DFT results

formula, symmetry, system, method, remark, result, measured
body-centered cubic niobium, -, -, r2SCAN meta-GGA, -, mass density 8.57 g/cm³; cohesive energy 6.43 eV per atom; density of states at the Fermi level 1.42 per eV per atom, "density = 8.55 g/cm³ (cubic), cohesive energy = 721.3 kJ/mol (enthalpy of atomisation)"
Ge4HBr3·2H2O, P1, -, "r2SCAN+rVV10, averaged at 300 K", -, average hole effective mass 0.37 m_e, -
TaNiH, Cmc2₁, element: H, "a learned potential, harmonic, on a structure that the potential relaxed and DFT didn't", -, "MLIP-predicted lowest ω_opt(Γ) (< 0 if imaginary) 103 cm^-1; highest zone-centre mode wavenumber from an ML force field neglecting LO/TO splitting 1648 cm^-1; lowest vibrational wavenumber among modes that double the unit cell (machine-learned force field, negative when imaginary) 17 cm^-1; frequency of the most unstable phonon mode with a machine-learned interatomic potential (negative, or 0 if all modes are stable) -29 cm^-1; maximum phonon frequency (machine-learning potential) 1666 cm^-1", -
C, Fd-3m, -, PBE+D2, -, average electron effective mass 0.40 m_e, "electron mass = 0.386 m_e (diamond, single crystal, conductivity, time-resolved cyclotron resonance)"
Tl displaced from its lattice site in GaAs at +2.5% strain, -, -, GGA-PBEsol, -, Frenkel defect energy 4.62 eV; Ω_rel (pair) 1.35 Å^3, -
bcc tungsten, -, -, GGA-PBEsol, -, density of electronic states g(E) within roughly 0.2 eV on either side of the Fermi level 0.450 states/eV per atom; average vF 8.221 10⁵ m/s; VRH shear modulus G 157.3 GPa; polycrystalline Young's modulus (Hill) 406.8 GPa; single-crystal elastic constant C11 547.7 GPa; single-crystal elastic constant C12 216.9 GPa, "shear modulus = 160.6 GPa (293 K), Young's modulus = 410 GPa (bcc), C11 = 501 GPa (bcc), C12 = 199 GPa (single crystal, 298 K)"
Mg₄PdO₅, R-3m, -, GGA-PBE, -, atomic volume 10.2 Å³ per atom, -
ZnAl₃As₃I₂, C222₁, -, r2SCAN+rVV10, -, atomic volume 27.0 Å³ per atom, -
Li₅CdSnBi, R3m, -, GGA-PBE, -, mass density 5.05 g/cm³; decomposition energy ΔEd (compound minus competing phases) 14 meV atom⁻¹; cohesive energy 2.23 eV per atom; density of states at the Fermi level 0.08 per eV per atom, -
Tl₂MnVBr₆, P2₁/c, -, r2SCAN+U+rVV10, -, atomic volume 28.4 Å³ per atom, -
ordered Cd₀.₅Zn₀.₅S, P3m1, "Sb at the Cd position, 11.1% Sb", optB88-vdW, "doubtful: the moment doesn't fit the electron count, so bands are partly filled on this k-mesh", total spin magnetic moment of the cell 0.750 μB; highest spin magnetic moment among all atomic sites 0.376 μB, -
Na₃FePtO₅, C2/m, -, r2SCAN+U, -, E_form -1.51 eV per atom, -
Be2P2Se6, R-3, -, "r2SCAN+rVV10, averaged at 300 K", -, average hole effective mass 0.58 m_e, -
TiWRe₂, Fm-3m, -, "r2SCAN, Reuss's bound at 300 K", -, r2SCAN Reuss-averaged bulk modulus at room temperature 298 GPa, -
hcp zinc, -, +2.4% uniaxial strain along [11-20], rev-vdW-DF2, -, density of electronic states g(E) within roughly 0.2 eV on either side of the Fermi level 0.228 states/eV per atom; average vF 13.17 10⁵ m/s; elastic strain energy 2.131 meV atom⁻¹; axial stress under uniaxial loading (tensile positive) 1.008 GPa, -
LiBeAs, P4/nmm, -, GGA-PBEsol, -, atomic volume 14.2 Å³ per atom, volume = 14.57 Å³/atom (diffraction)